Simulation summary

| formula | space group | case | method | remark | result | experiment |
|---|---|---|---|---|---|---|
| rutile magnesium fluoride | P42/mnm | - | HSEsol | - | second-order elastic constant C33 211 GPa; second-order elastic constant C44 56.5 GPa; second-order elastic constant C66 102 GPa | C33 205.3 GPa (298 K, ultrasonic pulse superposition), C44 56.7 GPa (298 K, ultrasonic pulse superposition), C66 96 GPa (single crystal) |
| La2Pd3AuSn4 | P-4m2 | - | r²SCAN | - | unscreened Drude plasma energy 4.84 eV; smallest eigenvalue of the unscreened plasma frequency tensor 4.25 eV; lowest plasmon frequency 11.80 eV; plasmonic quality factor −ε_1/ε_2 at 633 nm 0.30; absorptance averaged over the solar spectrum in the opaque limit 43 %; daylight transmittance of a 10 nm film 37 % | - |
| SrMgCuSi2 | I-4m2 | - | r²SCAN | - | mean Sr Bader volume 18.3 Å^3; mean Mg Bader volume 6.3 Å^3; mean Cu Bader volume 18.5 Å^3; mean Si Bader volume 27.6 Å^3 | - |
| indium niobate | C2/m | Va_In, in the growth that favours it most | r2SCAN with HSE06 band edges | further charges may be stable | defect formation energy of the +2 charge state for E_F at the valence band edge 2.50 eV; defect formation energy of the +1 charge state for E_F at the valence band edge 3.56 eV; defect formation energy of the 0 charge state for E_F at the valence band edge 5.47 eV; defect formation energy of the -1 charge state for E_F at the valence band edge 7.64 eV; defect formation energy of the -2 charge state for E_F at the valence band edge 8.97 eV | - |